First-principles data

trigonal ZrSe2(0001) covered by cubic TiW(111) [bcc (111)] | r²SCAN+rVV10 with HSE06 band edges (remark: this method failed a lab check: a barrier's change between two metals on one substrate) | n-type barrier height: 0.13 eV | p-type barrier height: 0.71 eV
ScHfAs2 [I4_1/amd] | r²SCAN | unscreened Drude plasma energy: 4.92 eV | minimum principal-axis bare plasma energy ħω_p,min: 4.31 eV | energy of the lowest plasmon mode: 18.59 eV | solar-weighted absorptance of an optically thick sample: 53 % | fraction of daylight transmitted by a 10-nm-thick film: 41 % | hyperbolic bandwidth: 0.00 eV
Sc5Ir4Ag [P4/mmm] | r²SCAN | reflectance dip wavelength: 400 nm | dip reflectance: 30 %
Ca2AlGeP [P2_1/m], neutral vacancy on the Al sublattice, 30-atom cell, from the pure elements | GGA-PBEsol (remark: doubtful: it relaxed to a cell whose proportions differ from the given one's by over 8%) | E_form: 1.88 eV
PdBrCl [P21/c] | r²SCAN+rVV10 | EFG V_zz (Br): -42.7 ×10²¹ V/m² | asymmetry parameter η of the Br EFG tensor: 0.26 | absolute value of the nuclear quadrupole coupling constant of bromine: 319 MHz | highest-frequency Br NQR line: 161 MHz | EFG V_zz (Cl): -19.0 ×10²¹ V/m² | asymmetry parameter η of the Cl EFG tensor: 0.55
Y7Rh2Se2 [Imm2] | r²SCAN | Y 4d electron count per atom (filled states): 2.0 | mean energy of the filled yttrium 4d states measured from the Fermi level: -1.89 eV | Rh 4d electron count per atom (filled states): 8.4 | mean energy of the filled rhodium 4d states measured from the Fermi level: -2.61 eV | Se 4p electron count per atom (filled states): 4.7 | mean energy of the filled selenium 4p states measured from the Fermi level: -4.58 eV
ZrIn [I4_1/amd] | r²SCAN | plasma frequency ω_p: 2.68 eV | RMS Fermi velocity: 4.02 ×10⁵ m/s | product of resistivity and mean free path: 29.8 ×10⁻¹⁶ Ω m² | minimum plasma frequency: 2.42 eV | plasma frequency along the direction where it is highest: 3.13 eV | resistivity scaling figure of merit ρλ for the best axis: 22.4 ×10⁻¹⁶ Ω m²
In3AlAs3Sb [R3m] | LDA | ΔE_f: -0.20 eV/atom
Cs4KH3F2 [Immm] | r²SCAN+rVV10 | Cs 5p electron count per atom (filled states): 5.9 | barycentre of the filled part of the Cs 5p band referenced to the valence band edge E_v: -8.32 eV | K 3p electron count per atom (filled states): 6.0 | barycentre of the filled part of the K 3p band referenced to the valence band edge E_v: -13.40 eV | H 1s electron count per atom (filled states): 1.6 | barycentre of the filled part of the H 1s band referenced to the valence band edge E_v: -0.61 eV
ErTmH2I4 [P-6m2] | r²SCAN+rVV10 | effective mass of electrons in the (001) plane: 1.2 mₑ | m_e* along c: 0.44 mₑ
RbPb2NpBr8 [P2/m] | r²SCAN+rVV10 | ΔE_f: -1.45 eV/atom
CrB-type ZrPd | GGA-PBE | ΔE_f: -0.66 eV/atom [experiment: ZrPd (Cm): formation enthalpy -122.6 kJ/mol, or -0.6353 eV/atom (high-temperature mixing calorimetry at 1400 K)]